With r2SCAN+rVV10 shifted to the HSE06 gap, we obtain for monoclinic C16H18N2O3 [P21] a long-wavelength index of refraction of 1.76, a high-frequency relative permittivity of 3.09, an index of refraction n for 589 nm light of 1.80, an optical anisotropy Δn in the long-wavelength limit of 0.283, a birefringence Δn at 589 nm of 0.322 and a reciprocal dispersive power of 23.
Calculations on monoclinic thallium uranium neptunium telluride (Tl3UNp2Te6) [C2/m] with r2SCAN+rVV10 shifted to the HSE06 gap yield a long-wavelength index of refraction of 3.09, a high-frequency relative permittivity of 9.57, an index of refraction n for 589 nm light of 3.39, an optical anisotropy Δn in the long-wavelength limit of 0.369, a birefringence Δn at 589 nm of 0.435 and an E_onset (direct absorption, α = 1/μm) of 1.39 eV.
With r2SCAN+rVV10 shifted to the HSE06 gap, we obtain for LiYCdCl6 [P-31c] a long-wavelength index of refraction of 1.80, a high-frequency relative permittivity of 3.23, an index of refraction n for 589 nm light of 1.83, an optical anisotropy Δn in the long-wavelength limit of 0.020, a birefringence Δn at 589 nm of 0.021 and a reciprocal dispersive power of 38.
With r2SCAN shifted to the HSE06 gap, we obtain for trigonal calcium tantalum oxide (Ca5Ta4O15) [P-3c1] a long-wavelength index of refraction of 2.02, a high-frequency relative permittivity of 4.08, an index of refraction n for 589 nm light of 2.06, an optical anisotropy Δn in the long-wavelength limit of 0.061, a birefringence Δn at 589 nm of 0.064 and a reciprocal dispersive power of 34.
With r2SCAN shifted to the HSE06 gap, we obtain for Zn2SnO4 [P4122] a long-wavelength index of refraction of 1.93, a high-frequency relative permittivity of 3.71, an index of refraction n for 589 nm light of 1.97, an optical anisotropy Δn in the long-wavelength limit of 0.002, a birefringence Δn at 589 nm of 0.002 and a reciprocal dispersive power of 30. In experiments on Zn2SnO4 (Fd-3m), the refractive index is 2 and the electronic permittivity is 4.13 (film, optical reflectance).
With r2SCAN shifted to the HSE06 gap, we obtain for rhombohedral Ca3Pb(CO3)4 [R32] a long-wavelength index of refraction of 1.70, a high-frequency relative permittivity of 2.89, an index of refraction n for 589 nm light of 1.72, an optical anisotropy Δn in the long-wavelength limit of 0.168, a birefringence Δn at 589 nm of 0.179 and a reciprocal dispersive power of 44.
With r2SCAN shifted to the HSE06 gap, we obtain for rhombohedral InNb3(PO4)6 [R3] a long-wavelength index of refraction of 1.77, a high-frequency relative permittivity of 3.14, an index of refraction n for 589 nm light of 1.81, an optical anisotropy Δn in the long-wavelength limit of 0.012, a birefringence Δn at 589 nm of 0.013 and a reciprocal dispersive power of 24.
Calculations on rhombohedral Co2Fe3Nb(PO4)6 [R3] with r2SCAN+U shifted to the HSE06 gap yield a long-wavelength index of refraction of 1.81, a high-frequency relative permittivity of 3.27, an index of refraction n for 589 nm light of 1.86, an optical anisotropy Δn in the long-wavelength limit of 0.017, a birefringence Δn at 589 nm of 0.014 and a reciprocal dispersive power of 22.
With r2SCAN+rVV10 shifted to the HSE06 gap, we obtain for CsRb2InI4 [P2/m] a long-wavelength index of refraction of 1.87, a high-frequency relative permittivity of 3.50, an index of refraction n for 589 nm light of 1.95, an optical anisotropy Δn in the long-wavelength limit of 0.011, a birefringence Δn at 589 nm of 0.014 and a reciprocal dispersive power of 16.
Calculations on orthorhombic silver bismuth scandium sulfide (AgBi2ScS5) [Cmc21] with r2SCAN shifted to the HSE06 gap + SOC yield a long-wavelength index of refraction of 3.22, a high-frequency relative permittivity of 10.4, an index of refraction n for 589 nm light of 3.88, an optical anisotropy Δn in the long-wavelength limit of 0.407, a birefringence Δn at 589 nm of 0.690 and an E_onset (direct absorption, α = 1/μm) of 1.54 eV.
With r2SCAN+rVV10 shifted to the HSE06 gap, we obtain for triclinic C9H12ClCuN5O6 [P-1] a long-wavelength index of refraction of 1.75, a high-frequency relative permittivity of 3.06, an index of refraction n for 589 nm light of 1.80, an optical anisotropy Δn in the long-wavelength limit of 0.423, a birefringence Δn at 589 nm of 0.483 and a reciprocal dispersive power of 21.
With r2SCAN+rVV10 shifted to the HSE06 gap, we obtain for orthorhombic Tb2TeSe2 [Immm] a long-wavelength index of refraction of 2.63, a high-frequency relative permittivity of 6.91, an index of refraction n for 589 nm light of 2.96, an optical anisotropy Δn in the long-wavelength limit of 0.192, a birefringence Δn at 589 nm of 0.336 and an E_onset (direct absorption, α = 1/μm) of 2.50 eV.